DFT results

SnLi2S3 (space group C2/m) by DFT-PBE → theoretical density 3.40 g cm⁻³, energy relative to the most stable decomposition products 26 meV per atom, E_coh 3.49 eV atom⁻¹; vs expt.: SnLi2S3 (monoclinic, C2/c): density 3.507 g/cm³ (X-ray density)
Ge3Si5 (space group Pmm2) by HSE06@PBE → computed largest spacing between adjacent energy levels near the Fermi level 0.933 eV, computed electronic gap between occupied and empty levels 0.933 eV
Cu2CsS2 (space group Pnnm) by rev-vdW-DF2 → theoretical density 4.78 g cm⁻³, total DOS at the Fermi energy 0.528 per eV per atom
CuSiB6S2 (space group C2/m) by r2SCAN+rVV10 → volume per atom 11.6 Å^3/atom
SnTiHf2S8 (space group P2/m), 2D slab, N = 2 layers by PET-OMAD-S+D3(BJ) (machine-learned potential) → energy of cleavage 0.67 J m-2
Rb4IBr3 (space group Pm-3m) by optB88-vdW → computed band gap Eg 3.98 eV
GeSi3 (space group Fmm2) by GFN1-xTB (tight binding) → volume per atom 23.7 Å^3/atom
RuMnBiO6 (space group P-31c) by DFT-r2SCAN → theoretical density 6.99 g cm⁻³, energy relative to the most stable decomposition products -31 meV per atom, E_coh 4.70 eV atom⁻¹
olivine-type Mg2SiS4 (space group Pnma) by DFT-r2SCAN → volume per atom 20.0 Å^3/atom
CsAuS3 (space group P21/c) by r2SCAN+rVV10 → bulk modulus 17 GPa
Mg2NaKH3F3 (space group R-3m) by r2SCAN+rVV10 → theoretical density 2.37 g cm⁻³, energy relative to the most stable decomposition products 36 meV per atom, E_coh 3.47 eV atom⁻¹
KSCN (space group Pmn21) by DFT-r2SCAN → theoretical density 1.63 g cm⁻³, energy relative to the most stable decomposition products 48 meV per atom, E_coh 4.56 eV atom⁻¹; vs expt.: KSCN (orthorhombic, Pbcm): density 1.89 g/cm³
Ni4Lu5Ca3Ge12 (space group Pmmm) by DFT-r2SCAN → net magnetic moment μ 0.00 Bohr magnetons per atom
RhKSeS (space group P3m1) by DFT-PBE → volume per atom 22.1 Å^3/atom
PtBa2K2 (space group R-3m) by DFT-r2SCAN → ΔEf -0.43 eV atom⁻¹
O3-type CrNaS2 by MACE-MPA-0 (machine-learned potential) → G_Hill 35.21 GPa, Hill-averaged Young's modulus 89.52 GPa, stiffness matrix element C11 142.0 GPa, stiffness matrix element C12 45.87 GPa, stiffness matrix element C13 33.01 GPa, stiffness matrix element C33 94.16 GPa
AlZnEuO4 (space group R3m) by DFT-r2SCAN → ΔEf -2.68 eV atom⁻¹
BiPdMgLi (space group F-43m) by DFT-r2SCAN → volume per atom 18.5 Å^3/atom
Mg2Na3K2P2 (space group I4/mmm) by r2SCAN+rVV10 → ΔEf -0.49 eV atom⁻¹
TlPN2 (space group I-42d) by DFT-HSE06 → computed band gap Eg 2.19 eV
BaSrPt (space group R3m) by a learned potential, Reuss's bound at 300 K, on a structure that the potential relaxed and DFT didn't → Reuss bulk modulus at 300 K from a machine-learning interatomic potential 18 GPa
TiNaCl5 (space group P1), ISPIN = 1 by r2SCAN+U → theoretical density 1.91 g cm⁻³
OsRuLu4 (space group I422) by DFT-r2SCAN → ΔEf -0.37 eV atom⁻¹
α-Al, +0.75% (001) biaxial strain by PBE+D4 → DOS within ~0.2 eV of EF 0.380 states/eV per atom, mean magnitude of the group velocity on the Fermi surface 14.86 10⁵ m/s, directionally averaged bare plasma frequency 12.43 eV, free-carrier plasma energy in the ab plane 12.49 eV, intraband plasma frequency ωp (E ∥ c) 12.29 eV, direction-averaged resistivity scaling figure of merit (ρ0λ) 5.000 10⁻¹⁶ Ω m²; vs expt.: unstrained Al (Fm-3m): plasma energy 12.5 eV (298 K, intraband Drude strength, optical), plasma energy 14.98 eV, product of resistivity and mean free path 7.6 10⁻¹⁶ Ω m² (single crystal, by Fuchs' model, residual resistivity against thickness)